First-principles data

Hf6ZnIn (P4/mmm) by r2SCAN meta-GGA => energy above hull 45 meV/atom, cohesive energy 5.38 eV/atom, states at Fermi level 0.82 per eV per atom, unenhanced Sommerfeld coefficient 15.52 mJ/(mol K²), density 12.61 g/cm³, formation energy with spin-orbit coupling -0.119 eV/atom
AuAl5S8 (F-43m) by r2SCAN meta-GGA => vibrational entropy (50 K) 29 J/(mol K), vibrational entropy (100 K) 91 J/(mol K), vibrational entropy (200 K) 230 J/(mol K), vibrational entropy (298 K) 342 J/(mol K), vibrational entropy (600 K) 566 J/(mol K), vibrational entropy (1000 K) 741 J/(mol K)
AgSnBi (F-43m) by GGA-PBEsol => lowest optical phonon at the zone centre (negative if imaginary) 71.28 cm⁻¹, mean linear thermal expansion coefficient at 300 K 17.00 10⁻⁶/K, mean Grüneisen parameter at 300 K 2.127, heat capacity at constant pressure at 300 K 77.01 J/(mol K), entropy at 298.15 K 152.43 J/(mol K)
Pd6InSb (P-6m2) by PBEsol+DMFT => electronic heat capacity coefficient γ 6.816 mJ/(mol K²)
Ti4Fe (I4/m), at 6 GPa by PBEsol+DMFT => electronic heat capacity coefficient γ 20.290 mJ/(mol K²)
MoGeC2 (P3m1) by PBEsol+DMFT => electronic heat capacity coefficient γ 4.048 mJ/(mol K²)
La4As2SeS (Imma) by r2SCAN+rVV10 => energy above hull 5 meV/atom, cohesive energy 5.74 eV/atom, states at Fermi level 0.39 per eV per atom, unenhanced Sommerfeld coefficient 7.44 mJ/(mol K²), density 6.04 g/cm³
Tl2PbCuCl6 (I4mm) by r2SCAN+rVV10 => energy above hull 69 meV/atom, cohesive energy 3.09 eV/atom, states at Fermi level 0.15 per eV per atom, unenhanced Sommerfeld coefficient 3.6 mJ/(mol K²), density 5.50 g/cm³, formation energy with spin-orbit coupling -1.045 eV/atom
ZrNiSb (Pnma) by r2SCAN meta-GGA => energy above hull 42 meV/atom, cohesive energy 4.98 eV/atom, states at Fermi level 0.48 per eV per atom, unenhanced Sommerfeld coefficient 3.36 mJ/(mol K²), density 8.45 g/cm³, formation energy with spin-orbit coupling -0.683 eV/atom
BaSrCuO3 (C2/c) by PBEsol+DMFT => electronic heat capacity coefficient γ 0.744 mJ/(mol K²)
Sc2NiAl3 (P6_3/mmc) by r2SCAN meta-GGA => energy above hull 13 meV/atom, cohesive energy 4.52 eV/atom, states at Fermi level 0.67 per eV per atom, unenhanced Sommerfeld coefficient 9.48 mJ/(mol K²), density 3.82 g/cm³
KPdBrF2 (Cmcm) by r2SCAN meta-GGA => energy above hull 40 meV/atom, cohesive energy 3.37 eV/atom, states at Fermi level 0.23 per eV per atom, unenhanced Sommerfeld coefficient 2.75 mJ/(mol K²), density 4.67 g/cm³
elemental silver (Ag) (P-3c1) by a learned potential, harmonic, at constant volume, on a structure that the potential relaxed and DFT didn't => harmonic heat capacity at 298 K by a learned potential 24.3 J/(mol K) [observed: Ag (Fm-3m): heat capacity = 25.4 J/(mol K) (298.15 K, evaluated compilation)]
Ag6Al (I4/mmm) by r2SCAN meta-GGA => energy above hull 32 meV/atom, cohesive energy 2.99 eV/atom, states at Fermi level 0.27 per eV per atom, unenhanced Sommerfeld coefficient 4.41 mJ/(mol K²), density 9.43 g/cm³
LuRhO3 (Pnma) by r2SCAN, harmonic, at constant volume => harmonic heat capacity at 298 K by r2SCAN 96.0 J/(mol K)
vacancy-ordered double perovskite cesium hexabromoplatinate (Cs2PtBr6) (Fm-3m) by r2SCAN+rVV10 => vibrational entropy (50 K) 90.0 J/(mol K), vibrational entropy (100 K) 197.1 J/(mol K), vibrational entropy (200 K) 333.9 J/(mol K), vibrational entropy (298 K) 420.3 J/(mol K), vibrational entropy (600 K) 575.1 J/(mol K), vibrational entropy (1000 K) 689.4 J/(mol K)